DFT results

[r2SCAN] RbTl(BH4)2 (R-3m): Rb-site V_zz = -0.64 ×10²¹ V/m², Rb quadrupolar asymmetry parameter η_Q = 0.00, unsigned quadrupole coupling constant (QCC) of Rb = 2.06 MHz, position of the highest-frequency peak in the rubidium NQR spectrum = 1.03 MHz, Tl-site V_zz = 3.21 ×10²¹ V/m², Tl quadrupolar asymmetry parameter η_Q = 0.00
[r²SCAN+rVV10] C26H34Ag2N10O6 (P-1): Ag-site V_zz = 10.7 ×10²¹ V/m², Ag quadrupolar asymmetry parameter η_Q = 0.46
[r2SCAN] Y2Pt2In (Cmmm): ε″ (interband, 3 eV) = 10, ε″ (interband, 5 eV) = 8.4
[r²SCAN+rVV10] RbKPdS2 (Imm2): conduction-band density-of-states effective mass = 3.4 m₀, N_c at 300 K = 1.5e+20 cm⁻³, gap to the next-higher conduction band = 2.58 eV, effective mass (holes) = 1.6 m₀, m*_DOS,h = 5.8 m₀, effective density of states for holes at T = 300 K = 3.5e+20 cm⁻³
[r²SCAN+rVV10] In24.7Ga13Zn2.8O59.4 glass (remark: a learned potential made the glass): mean Z*_Ga = 2.94 e, mean Z*_In = 3.24 e, mean Z*_O = -2.09 e, mean Z*_Zn = 2.17 e
[HSE06] Eu2FeH6 (Fm-3m), +1% biaxial strain parallel to (001), zero out-of-plane strain: net magnetization = 1.56 μB/atom
[r²SCAN+rVV10] Cs5SiP3 (Pnma): modulus of elasticity in shear = 8.6 GPa, modulus of elasticity = 22.3 GPa, Poisson's ratio = 0.30, ρ = 4.05 g/cm^3, inverse volume compressibility = 18.5 GPa, universal anisotropic index = 0.32
[r²SCAN with HSE06 band edges] Sr7Zr(BO3)6 (R-3), H_i center, growth conditions giving the lowest defect formation energy: defect formation energy at the valence band maximum (q = +1) = -1.59 eV, defect formation energy at the valence band maximum (q = -1) = 5.44 eV
[r²SCAN+U] Ni2GaSbO6 (R3): formation energy relative to the convex hull = 34 meV per atom, ρ = 6.52 g/cm^3, E_form (SOC) = -1.620 eV per atom
[r²SCAN + spin-orbit coupling] In5As3Se3 (Pmm2) (remark: The undoped crystal's own electrons and holes change the coefficient by 10 μV/K or more up to 10¹⁹ per cm³ at 600 K and up to 10¹⁹ at 900 K, and the second set's often at heavier doping and lower temperature too. Those values, of which some even have their sign reversed, hang on the gap, and on giving electrons and holes the same relaxation time. r2SCAN usually makes a gap too narrow. HSE06 gives these bands a gap of 0.85 eV): undoped Seebeck coefficient at 300 K = -570 μV K⁻¹, undoped Seebeck coefficient at 600 K = -291 μV K⁻¹, undoped Seebeck coefficient at 900 K = -208 μV K⁻¹
[r²SCAN+rVV10] C13H16AgBrN2 (P-1): volume per atom = 10.1 Å³/atom
[r²SCAN+rVV10] LaOCl (001) deposited on WSi2 (101) (remark: this method missed its lab check): out-of-plane static dielectric constant of the film material (bulk value) = 10.5, ion-clamped dielectric constant of the film's bulk crystal perpendicular to the film plane = 3.95
[r²SCAN+rVV10] C18H16O4 (P-1): formation energy relative to the convex hull = 197 meV per atom, E_coh = 5.14 eV per atom, ρ = 1.41 g/cm^3
[r2SCAN] Mn5Ga (Cmmm): second-order elastic constant C44 = 85.8 GPa, second-order elastic constant C55 = 63.5 GPa, second-order elastic constant C66 = 86.3 GPa
[r2SCAN] Ca5Cu2Au (I4/mcm): unscreened intraband plasma energy = 3.15 eV, smallest principal Drude plasma energy ħω_p = 2.97 eV, energy of the lowest plasmon mode = 4.46 eV, energy width of the transparent range above the plasmon = 0.00 eV, −ε′/ε″ (633 nm) = 1.1, opaque-surface solar absorptance α_sol = 31 %
[r2SCAN] Sc2Pd6B (R-3m): B_0 = 166 GPa
[HSE06] La2O3 glass, B_La center, site-averaged (remark: this method failed its lab check; a learned potential made the glass; the carrier often lies away from the defect): (+/0) level relative to the valence band maximum = 0.72 eV, (+/0) level's depth below the conduction band minimum = 4.04 eV, (0/−) level relative to the valence band maximum = 4.03 eV, (0/−) level's depth below the conduction band minimum = 0.72 eV
[r²SCAN+rVV10 shifted to the HSE06 gap] BaSr2Al2As4 (C2/m): RI at 589 nm (along b) = 3.18, n at 589 nm along the indicatrix axis 7° from the crystallographic c axis = 3.34, index of refraction at 589 nm approximately perpendicular to the bc-plane = 3.45
[SOGGA] Mg2Cu2HfSiO8 (C2/m) (remark: doubtful: it includes the strain energy of another functional's geometry): E_form = -2.14 eV per atom
[r²SCAN+U+rVV10] CrI2 (C2/m): max. atomic-sphere spin moment m_s = 3.73 μ_B; vs experiment: CrI2 (Cmc21): ordered moment 2.95 μB (for Cr, 8 K, time-of-flight neutron powder diffraction)
[r²SCAN+U] Cs2PuO2F4 (C2/m): average Bader volume per Cs atom = 34.1 Å³, average Bader volume per Pu atom = 14.3 Å³, average Bader volume per O atom = 16.8 Å³, average Bader volume per F atom = 16.5 Å³
[r²SCAN + spin-orbit coupling] kieserite-type MgSeO4·H2O: SOC-induced valence-band spin splitting = 0.00 meV, valence-band spin-splitting constant = 0.00 eV Å, spin-orbit-induced spin splitting in the conduction band = 0.00 meV, SOC-induced spin-splitting parameter α (conduction band) = 0.00 eV Å
[r²SCAN+rVV10] CmH2I (R-3m): I-site V_zz = 9.39 ×10²¹ V/m², I quadrupolar asymmetry parameter η_Q = 0.01, unsigned quadrupole coupling constant (QCC) of I = 156 MHz, position of the highest-frequency peak in the iodine NQR spectrum = 46.9 MHz
[r²SCAN shifted to the HSE06 gap] NaLiTi3O7 (Fmmm): direct-transition absorption onset at α = 1 × 10⁴ cm⁻¹ = 4.57 eV, calculated optical absorption onset relative to E_g = 0.27 eV, direct-transition absorption onset at α = 10 × 10⁴ cm⁻¹ = 4.80 eV, optical absorption coefficient for vertical transitions at a wavelength of 589 nm = 0.00 per μm, ideal solar cell efficiency for a 0.5 μm thick absorber with direct absorption only = 0.0 %
[r2SCAN] Mg4Pd5Sb4 (R3m): first-neighbor distance r(Mg–Pd) = 2.64 Å, first-neighbor distance r(Pd–Sb) = 2.70 Å
[r²SCAN+rVV10] ZrW2 (110) deposited on TiRe (110): separation work = 5.17 J/m^2, smallest cross-interface atomic separation = 2.60 Å, contact potential = -0.68 eV
[HSE06] Ba2FeTiO6 (Fm-3m): maximum absolute local magnetic moment on Fe (atomic-sphere integration) = 4.06 μ_B
[PBEsol] Li3AgBr3I (Cm): static dielectric constant κ = 5.3
[r²SCAN+rVV10] Pt2TeSe3 (C2/m): electron m* (∥ b) = 0.31 m₀, effective mass m_n* for electrons 14° away from the c axis = 0.51 m₀, electron effective mass at 14° from the normal to the bc plane = 1.3 m₀
[r2SCAN] Y2Al3Ge (Pmm2): B_0 = 74 GPa
[r²SCAN+U] K2NpBr2Cl4 (I4/mmm): Np-projected spin moment magnitude from a calculation with spin-orbit coupling = 2.73 μ_B
[r2SCAN] delta-TaN: modulus of elasticity in shear = 117 GPa, modulus of elasticity = 316 GPa, Poisson's ratio = 0.35, ρ = 15.2 g/cm^3, inverse volume compressibility = 354 GPa, universal anisotropic index = 5.3; vs experiment: density 15.6 g/cm³ (δ, fcc); TaN (P-6m2): bulk modulus 369 GPa (powder, synchrotron XRD in a diamond anvil cell to 41 GPa); TaN (ε, P-62m): Young's modulus 575.65 GPa (293 K)